HfPtSi [F-43m]
functional: LDA
volume: 18.0 Å³/atom
measured: HfPtSi (Pnma): volume 15.91 Å³/atom (diffraction)